Computed values

CaTi₂O₅ in Pmmn, p-type conduction | HSE06 with spin–orbit coupling | peak relaxation-time-normalized power factor at 300 K: 18 ×10¹⁰ W/(m K² s)
WPt3In2 in P4/mmm | HSEsol | softest optical mode frequency at q = 0 (negative if unstable): 40.44 1/cm
I-43d Bi4Ge3O12(100) on I4/m XeIF7(110), fit 2 | r2SCAN+rVV10 | interfacial work of separation: 0.496 J/m2 | shortest nearest-neighbor distance across the interface: 1.72 angstrom | interface dipole barrier: 0.813 eV
zinc-blende GaAs, Cl interstitial migration, +1 charge state | RPA+ on HSE06's orbitals (remark: not checked against measurements) | three-dimensional diffusion barrier: 1.17 eV
LaS/Si(001) | r2SCAN with HSE06 band edges (remark: this method failed its lab check) | Ec − EF at the interface: 0.32 eV | EF − Ev at the interface: 0.80 eV
SnF4 in I4/mmm, holes | r2SCAN with spin–orbit coupling | peak relaxation-time-normalized power factor at 300 K: 26 ×10¹⁰ W/(m K² s) | peak relaxation-time-normalized power factor at 600 K: 45 ×10¹⁰ W/(m K² s) | peak relaxation-time-normalized power factor at 900 K: 51 ×10¹⁰ W/(m K² s)
NdCoSi₂ in Cmcm | DFT (r2SCAN) | phonon cutoff energy: 49 meV
Cs₃RbHg₂Cl₈ in P3̄m1 | r2SCAN+rVV10 | mean atoms-in-molecules (AIM) basin volume for Cs: 42.6 Å3 | mean atoms-in-molecules (AIM) basin volume for Rb: 24.9 Å3 | mean atoms-in-molecules (AIM) basin volume for Hg: 25.3 Å3 | mean atoms-in-molecules (AIM) basin volume for Cl: 37.3 Å3
TlV3O8 in P21/m | DFT (r2SCAN) | modulus of rigidity (G): 15 GPa | tensile modulus: 39 GPa
LaYIr₂B₂N₂ in P4mm | DFT (r2SCAN) | reflectivity at 450 nm: 36 % | reflectivity at 550 nm: 33 % | reflectivity at 633 nm: 39 % | reflectivity at 650 nm: 40 %
C10H18O4 in P-1 | r2SCAN+rVV10 | mean atoms-in-molecules (AIM) basin volume for C: 7.8 Å3 | mean atoms-in-molecules (AIM) basin volume for H: 6.8 Å3 | mean atoms-in-molecules (AIM) basin volume for O: 14.0 Å3
Sc₃Mg₄Pd₄ in Immm | DFT (r2SCAN) | volume per atom: 19.1 Å³ per atom
PaPb3 in Pm-3m | DFT (PBEsol) | D_calc: 13.30 g/cm³ | E_compound − E_competing phases: -25 meV atom⁻¹ | electronic DOS g(EF): 1.03 per eV per atom
ordered In₁.₅Al₀.₅O₃ (101̄1) in R3̄, outermost layer half a layer of In, subsurface O and O and, on the other side, outermost layer half a layer of In, subsurface O and InO₂ | DFT (r2SCAN) | avg. surface energy γs: 1.55 J/m2 | height of occupied surface states above the valence-band maximum (VBM): 1.17 eV | unoccupied surface-state position below the conduction band edge: 0.39 eV | tensile surface stress averaged over both faces and all in-plane directions: 1.3 N/m
Ir/BAs(110) | DFT (r2SCAN) | interfacial energy γ: 1.07 J/m2
MgRuCuGa in Pmmm | DFT (r2SCAN) (remark: metallic, and in good metals electrons carry most of the heat) | ratio of bulk modulus to shear modulus: 1.89 | longitudinal acoustic velocity: 5.60 km s⁻¹ | shear-wave speed cs: 3.12 km s⁻¹ | average elastic wave velocity vm: 3.48 km s⁻¹ | Debye temperature: 432 K | minimal lattice thermal conductivity (k_min): 1.1 W/m·K
NbV₂Al in Fm3̄m | DFT (r2SCAN) | calculated E_gap: 0.75 eV
Fm3̄m ErAs(100)/F4̄3m AlAs(100) interface | r2SCAN+rVV10 | shortest nearest-neighbor distance across the interface: 2.78 angstrom | interface dipole barrier: -1.28 eV
Ag(XeF₂)₂(PF₆) in I4/mcm, p-type conduction | HSE06 with spin–orbit coupling | absolute Seebeck coefficient S(T = 300 K) at doping level N = 1e+18 cm⁻³: 618 μV/K | absolute Seebeck coefficient S(T = 300 K) at doping level N = 1e+19 cm⁻³: 420 μV/K | absolute Seebeck coefficient S(T = 300 K) at doping level N = 1e+20 cm⁻³: 222 μV/K | absolute Seebeck coefficient S(T = 300 K) at doping level N = 1e+21 cm⁻³: 50 μV/K
AuS in C2/c | DFT (r2SCAN) | number of 5d electrons per gold atom in filled states: 9.4 | EF-referenced center of mass of the occupied Au 5d partial DOS: -4.44 eV | number of 3p electrons per sulfur atom in filled states: 4.6 | EF-referenced center of mass of the occupied S 3p partial DOS: -4.36 eV
interface of β-Ga₂O₃ with β-(AlₓGa₁₋ₓ)₂O₃ (x = 0.125), (010) orientation, at the in-plane lattice constant of β-Al₀.₂₅Ga₁.₇₅O₃ | a dielectric-dependent hybrid with spin–orbit coupling | electron barrier from β-Ga₂O₃ into β-Al₀.₂₅Ga₁.₇₅O₃: 0.234 eV | calculated band gap Eg of β-Ga₂O₃: 5.107 eV | calculated band gap Eg of β-Al₀.₂₅Ga₁.₇₅O₃: 5.310 eV
Hf₂Ni₃CuGa₂ in P3m1, +1.5% strain along [0001], no Poisson relaxation | DFT (PBEsol) | density of states within about 0.2 eV of the Fermi energy: 0.461 states/eV per atom | energy relative to the unstrained structure: 2.691 meV atom⁻¹ | stress along the uniaxial loading direction (positive for tension): 4.079 GPa
H2CdO2 in Cm, +3% biaxial strain in the (001) plane, other dimensions held | DFT (PBEsol) (remark: without LO-TO splitting) | top zone-centre optical mode: 3641 1/cm [measured: unstrained H2CdO2 (P-3m1): highest zone-centre phonon = 3607 cm⁻¹ (powder, infrared absorption)]
V₂Cr₃ in I4/mmm | DFT (r2SCAN) | ε2 at 0.5 eV excluding the intraband (Drude) term: 43 | ε2 at 0.75 eV excluding the intraband (Drude) term: 31 | ε2 at 1 eV excluding the intraband (Drude) term: 27 | ε2 at 1.25 eV excluding the intraband (Drude) term: 13 | ε2 at 1.5 eV excluding the intraband (Drude) term: 11 | ε2 at 2 eV excluding the intraband (Drude) term: 26
PtS₂ in Pbca, isolated sheet, 2-layer-thick film | TPSS | surface IP: 5.42 eV
BiInSe₂ in R3m | r2SCAN+rVV10 shifted to the HSE06 gap | RI (long-wavelength limit): 4.44 | high-frequency dielectric constant ε∞: 19.7 | real part of the complex refractive index at 589 nm: 4.91 | birefringence Δn at long wavelengths: 0.414 | birefringence at 589 nm: 0.045 | direct absorption onset at α = 1 μm⁻¹: 0.61 eV
Sr(OH)Cl in P63mc | DFT (r2SCAN) | m* of holes parallel to the (001) plane: 17 m_e | c-axis hole effective mass: 5.7 m_e
Pm3̄m VIr₃(111)/R3̄m Sr₃P₂O₈(0001) interface | r2SCAN+rVV10 (remark: this method failed a lab check: work of separation) | interfacial work of separation: 0.723 J/m2
hcp Er | HSEsol (remark: 4f moments left out) | spin contribution to the Er magnetic moment: 0.35 μ_B [measured: ordered moment = 9 μB (hcp, for Er, neutron diffraction)]
Hf₃Ta₃FeGa₂ in P6̄2m | DFT (r2SCAN) | Fermi-level DOS projected onto Hf 5d orbitals (per eV per Hf atom): 0.67 | Fermi-level DOS projected onto Ta 5d orbitals (per eV per Ta atom): 0.71 | Fermi-level DOS projected onto Fe 3d orbitals (per eV per Fe atom): 0.62 | Fermi-level DOS projected onto Ga 4s orbitals (per eV per Ga atom): 0.009 | Fermi-level DOS projected onto Ga 4p orbitals (per eV per Ga atom): 0.19
KFeTc2O8 in C2/m | r2SCAN+U | Fermi-level DOS projected onto Fe 3d orbitals (per eV per Fe atom): 0.26 | Fermi-level DOS projected onto Tc 4d orbitals (per eV per Tc atom): 0.83 | Fermi-level DOS projected onto O 2p orbitals (per eV per O atom): 0.18
Li₂MoF₆ in P312, -0.5% (0001) biaxial strain | PBEsol+DMFT | largest paramagnetic-state d-shell local moment at long times: 1.869 μ_B | max. d-shell μ_inst: 2.095 μ_B